Simulation summary

Task: estimate the r2SCAN+rVV10 with HSE06 band edges result for Y on the Zn site in ZnY₂Se₄ spinel (in the growth that favours it most).
Answer: formation energy E_f of the defect with charge +1 for a Fermi level at the top of the valence band -0.95 eV and formation energy E_f of the defect with charge 0 for a Fermi level at the top of the valence band 0.09 eV

Q: What does r2SCAN give for largely disordered AlCu on amorphous HfSiO4 with 4.5 O/nm² between them (remark: a learned potential made the glass; this method failed its lab check)?
A: The effective gate work function φm,eff is 3.893 eV.

Q: What does r2SCAN give for HfZrMo4 (F-43m)?
A: The G is 66.1 GPa, the E is 179 GPa, the transverse contraction ratio is 0.35, the D_calc is 9.99 g cm⁻³, the bulk modulus B is 201 GPa and the universal anisotropy index A^U is 0.06.

Task: estimate the r2SCAN result for Ni₂YCe₂Si₂ (R3̄m).
Answer: 450 nm reflectance 49 %, 550 nm reflectance 55 %, 633 nm reflectance 58 % and 650 nm reflectance 58 %

Q: What does r2SCAN give for a neutral O monovacancy in RuHfLa₂O₆ (P2₁/c) (O-rich)?
A: The E_form is 5.37 eV.

Task: estimate the r2SCAN+U result for PuAlAcO₆ (P312).
Answer: formation energy -3.13 eV/atom

Q: What does r2SCAN give for AlZn₃Zr₁₂ (P4/mmm)?
A: The interband ε2 at 0.5 eV is 68, the interband ε2 at 0.75 eV is 61, the interband ε2 at 1 eV is 53, the interband ε2 at 1.25 eV is 45, the interband ε2 at 1.5 eV is 35 and the interband ε2 at 2 eV is 23.

Task: estimate the r2SCAN result for AlAg₂La₈ (C2/m).
Answer: G 13.6 GPa, E 36.2 GPa, transverse contraction ratio 0.33, D_calc 6.39 g cm⁻³, bulk modulus B 34.9 GPa and universal anisotropy index A^U 1.4

Q: What does r2SCAN shifted to the HSE06 gap give for MnMg₂CaSe₄ (I4/mmm)?
A: The long-wavelength refractive index is 2.50, the clamped-ion dielectric permittivity ε(∞) is 6.27, the n(589 nm) is 2.68, the optical anisotropy Δn in the long-wavelength limit is 0.026, the double refraction for 589 nm light is 0.047 and the direct absorption onset at α = 1 μm⁻¹ is 2.85 eV.

Q: What does r2SCAN give for AlGaCu₂Y (P4/nmm)?
A: The shortest Cu–Ga bond length is 2.38 Å, the shortest Cu–Al bond length is 2.46 Å and the shortest Y–Ga bond length is 3.11 Å.

Q: What does r2SCAN give for GdSr₂O₄ (Pbam)?
A: The EFG tensor eigenvalue Vzz for Sr is -5.58 ×10²¹ V/m², the Sr quadrupolar asymmetry parameter ηQ is 0.02, the unsigned quadrupole coupling constant (QCC) of Sr is 41.2 MHz, the highest nuclear quadrupole resonance frequency of strontium is 6.86 MHz, the EFG tensor eigenvalue Vzz for Gd is 15.6 ×10²¹ V/m² and the Gd quadrupolar asymmetry parameter ηQ is 0.78.

Task: estimate the r2SCAN result for MgSc₃N (Pm).
Answer: cell volume per atom 19.0 Å³ per atom

Task: estimate the HSE06 result for Tl3Cr2Cl9 (P63/mmc).
Answer: computed energy gap 3.57 eV

Q: What does r2SCAN+rVV10 give for CHAgO₂ (Pccn)?
A: The E above hull is 232 meV per atom, the cohesive energy Ec is 4.49 eV/atom and the D_calc is 4.46 g cm⁻³.

Task: estimate the HSE06 result for Cu₂NaF₆ (C2/m).
Answer: computed energy gap 0.90 eV

Task: estimate the r2SCAN+D3(BJ)-ATM result for IrSr₂ (Fm3̄m).
Answer: formation energy -0.12 eV/atom

Task: estimate the r2SCAN result for LaSc2Ga (P4/mmm).
Answer: maximum spin moment within an atomic sphere 0.28 Bohr magnetons

Task: estimate the r2SCAN-L result for AlPtRuNb (I4̄m2).
Answer: formation energy -0.64 eV/atom

Task: estimate the r2SCAN result for BiCsF₄ (Cmcm).
Answer: me*[100] 0.24 mₑ and me* along c 9.3 mₑ

Q: What does r2SCAN+U give for VTaO₄ (Cmmm)?
A: The effective mass of holes in the a direction is 1.9 mₑ, the c-axis hole mass mh,c is 4.3 mₑ and the hole effective mass along the b axis is 4.8 mₑ.

Q: What does r2SCAN give for Pd₄Mg₂Ca₃ (C2/m)?
A: The shortest Mg–Pd bond length is 2.60 Å and the shortest Ca–Pd bond length is 2.92 Å.

Task: estimate the HSE06 result for V₂₅O₃₂ (P1).
Answer: computed energy gap 1.19 eV

Task: estimate the r2SCAN result for ZnSiAsP (Cc) (remark: signs depend on the cell's orientation).
Answer: bare electronic contribution to r23 -2.57 pm/V, bare electronic contribution to r13 2.56 pm/V, bare electronic contribution to r42 -2.53 pm/V, bare electronic contribution to r51 2.53 pm/V, bare electronic contribution to r11 -0.44 pm/V and bare electronic contribution to r21 0.08 pm/V

Task: estimate the r2SCAN result for Zn₂Ir₃Hf₂ (C2/m).
Answer: N(EF) with SOC 0.41 per eV per atom and spin-orbit-corrected cohesive energy E_coh 5.60 eV/atom

Task: estimate the PBEsol+DMFT result for γ′-Co₄N (+2% uniaxial strain along [001]).
Answer: maximum long-time d-shell magnetic moment in the paramagnetic phase 1.711 Bohr magnetons and maximum instantaneous local moment of a d shell 1.911 Bohr magnetons

Task: estimate the HSEsol result for Nb₂Bi₂BaO₉ (Cmc2₁).
Answer: cell volume per atom 13.9 Å³ per atom

Q: What does r2SCAN+rVV10 give for Pm-3m Ba3SnO(100) on R-3 CaSnO3(10-14) (remark: this method failed a lab check: work of separation)?
A: The interfacial work of separation is 1.71 J/m^2.

Task: estimate the r2SCAN+U result for GaCoLa₂O₆ (R3̄) (at 600 K).
Answer: a-axis lattice thermal conductivity of a single 100 nm grain 1.7 W/mK, lattice contribution to the thermal conductivity along b within one grain of size 100 nm 1.7 W/mK and κL ∥ c (within one 100 nm grain) 2.0 W/mK

Task: estimate the evGW@r2SCAN result for RbI₃ (Pnma).
Answer: computed widest DOS gap near the Fermi level EF 4.317 eV and computed ε(lowest unoccupied) − ε(highest occupied) 4.317 eV

Q: What does SevenNet-l3i5 (machine-learned potential) give for InGa2AsNSb (P1)?
A: The elastic Debye temperature θD is 212.3 K.

In experiments on InAgTe2 (I-42d), the highest zone-centre phonon is 168 cm⁻¹ (far-infrared reflectivity).
Q: What does HSE06 give for chalcopyrite InAgTe₂ (remark: without LO-TO splitting)?
A: The highest optical phonon frequency at Γ is 165 1/cm.

Q: What does r2SCAN give for GaPt₂SrGe (P4/nmm)?
A: The EFG tensor eigenvalue Vzz for Sr is 0.73 ×10²¹ V/m², the Sr quadrupolar asymmetry parameter ηQ is 0.00, the unsigned quadrupole coupling constant (QCC) of Sr is 5.37 MHz, the highest nuclear quadrupole resonance frequency of strontium is 0.896 MHz, the EFG tensor eigenvalue Vzz for Ga is -3.79 ×10²¹ V/m² and the Ga quadrupolar asymmetry parameter ηQ is 0.00.